Experimental results

- K2SnBr6 (J1_1 (K2PtCl6 type), Fm-3m, Z = 4, diffraction): unit-cell volume (lab-measured) 1158 Å³, or 32.16 Å³ per atom
- C4H10BON2Cl (P-1, Z = 2, 173 K, diffraction): unit-cell volume (lab-measured) 381.3 Å³, or 10.04 Å³ per atom
- Zr (α, P63/mmc, 2 atoms per cell): unit-cell volume (lab-measured) 46.44 Å³, or 23.22 Å³ per atom
- Sm3S4 (Th3P4 type, I-43d, Z = 4): unit-cell volume (lab-measured) 618.4 Å³, or 22.09 Å³ per atom
- Yb2SeO2 (P-3m1, Z = 1, diffraction): unit-cell volume (lab-measured) 82.04 Å³, or 16.41 Å³ per atom
- CrNiSi (Pnma, 12 atoms per cell, powder, Guinier X-ray diffraction): unit-cell volume (lab-measured) 141 Å³, or 11.75 Å³ per atom
- LuCoC2 (orthorhombic CeNiC2-type, Amm2, 8 atoms per cell, 298 K, Amm2 setting, single crystal XRD): unit-cell volume (lab-measured) 92.07 Å³, or 11.51 Å³ per atom
- KAlGe (anti-PbFCl type, tetragonal, P4/nmm, Z = 2, single crystal, 296 K, single-crystal synchrotron XRD): unit-cell volume (lab-measured) 152.8 Å³, or 25.46 Å³ per atom
- K2C2 (I41/acd, 32 atoms per cell): unit-cell volume (lab-measured) 844 Å³, or 26.38 Å³ per atom
- Cs4Mg3F10 (Cmce, 68 atoms per cell, 293 K, diffraction): unit-cell volume (lab-measured) 1222 Å³, or 17.97 Å³ per atom
- Mg3Nd (β' fcc, Fm-3m, 16 atoms per cell, precipitate in Mg alloy): unit-cell volume (lab-measured) 398.7 Å³, or 24.92 Å³ per atom
- LuMn6Ge6 (P6/mmm, Z = 1, diffraction): unit-cell volume (lab-measured) 190 Å³, or 14.62 Å³ per atom
- Pd (cubic, Fm-3m, 4 atoms per cell): unit-cell volume (lab-measured) 58.86 Å³, or 14.72 Å³ per atom
- Mn3Ta2O8 (tetragonal anion-deficient fluorite-related, I41/a, 104 atoms per cell, single crystal, 100 K, single-crystal XRD): unit-cell volume (lab-measured) 1229 Å³, or 11.81 Å³ per atom
- Hf5GaSb3 (hexagonal, P63/mcm, Z = 2): unit-cell volume (lab-measured) 355.7 Å³, or 19.76 Å³ per atom